Calculated properties

Task: estimate the DFT-r2SCAN result for monoclinic Pt₂InGe₂ (No. 12).
Answer: mean Bader basin volume (Pt) 21.2 Å³, mean Bader basin volume (In) 19.1 Å³ and mean Bader basin volume (Ge) 15.6 Å³

Task: estimate the DFT-HSE06 result for the point defect Eu(Si) in a-SiO₂ (remark: this method missed its lab check; a learned potential made the glass; HSE06 spreads holes too much in silica; often inside a band).
Answer: standard deviation over sites of the vertical level above valence band (charge -1 to -2) 0.30 eV

Task: estimate the DFT-r2SCAN result for FeNiIr2 (I4/mmm).
Answer: computed band gap with spin-orbit coupling 0.00 eV

Task: estimate the DFT-r2SCAN result for monoclinic B₂O₃ (No. 9).
Answer: volume 7 Å³ per atom
In the lab, B2O3 (P3121) shows a volume of 9.05 Å³/atom (diffraction).